First-principles data

beta-YF3
functional: r²SCAN
cell volume per atom: 12 Å³/atom
observed: volume 11.95 Å³/atom (diffraction)

Cu4Au2Al (space group Cmmm)
functional: r²SCAN
cell volume per atom: 14 Å³/atom

CrMnCoSi (space group No. 216)
functional: r²SCAN
cell volume per atom: 11 Å³/atom

MnCu7 (space group No. 139)
functional: PBEsol
cell volume per atom: 12 Å³/atom